First-principles data

Task: estimate the DD-r2SCANH result for EuI<sub>2</sub> in No. 62.
Answer: calculated band gap 3.17 eV

Q: What does r2SCAN+SOC give for the (100) surface of Hf5CN4 in C2/m (13.9 Å film)?
A: The calculated band gap is 0.00 eV.

Task: estimate the HSE06 hybrid DFT result for RbNa<sub>3</sub>Pa<sub>4</sub>O<sub>12</sub> in No. 204.
Answer: calculated band gap 5.01 eV

Q: What does HSE06 hybrid DFT give for triclinic C10H9CdNO8 in P-1, triclinic?
A: The calculated band gap is 4.12 eV.

Task: estimate the TPSS result for Ba<sub>3</sub>SrSn<sub>2</sub>O<sub>8</sub> in No. 38.
Answer: calculated band gap 3.06 eV

Task: estimate the HSE06 hybrid DFT result for Ca<sub>2</sub>Ag<sub>2</sub>F<sub>7</sub> in No. 12.
Answer: calculated band gap 1.44 eV

Task: estimate the HSE06 hybrid DFT result for Zn<sub>2</sub>OCl<sub>2</sub> in No. 70 (+1.5% uniaxial strain along [001]).
Answer: calculated band gap 3.87 eV

Q: What does HSE06 hybrid DFT give for Nd<sub>2</sub>H<sub>2</sub>SeS in No. 164 (remark: 4f levels left out)?
A: The calculated band gap is 2.76 eV.

When NdScO3 (Pnma) is measured, the optical gap is 5.52 eV (extrapolated as a direct edge, at an unstated temperature, by spectroscopic ellipsometry, on a film).
Task: estimate the DD-RSH-CAM result for orthorhombic perovskite NdScO<sub>3</sub> (remark: 4f levels left out).
Answer: calculated band gap 7.46 eV

Task: estimate the HSE06 hybrid DFT result for Na<sub>2</sub>ZrGe<sub>2</sub>O<sub>7</sub> in No. 2.
Answer: calculated band gap 5.68 eV

Q: What does HSE06 hybrid DFT give for Cs<sub>2</sub>(OH)At in No. 11?
A: The calculated band gap is 3.90 eV.

Task: estimate the mBJ result for CdInPSe in No. 160.
Answer: calculated band gap 1.59 eV

In the lab, Mg0.25Zn0.75O (alloy, wurtzite, P63mc) shows a band gap of 3.8 eV (film, 300 K, optical absorption).
Q: What does r2SCAN meta-GGA give for MgZn3O4 in P-43m (-3% uniaxial strain along [001])?
A: The calculated band gap is 1.77 eV.

Task: estimate the TASK result for Fe<sub>13</sub>Ga<sub>3</sub> in No. 38.
Answer: calculated band gap 0.00 eV

Q: What does HSE06 hybrid DFT give for La<sub>5</sub>Sn<sub>3</sub>N in No. 12?
A: The calculated band gap is 0.00 eV.

Q: What does HSE06 hybrid DFT give for NaLaTeS in No. 166?
A: The calculated band gap is 3.05 eV.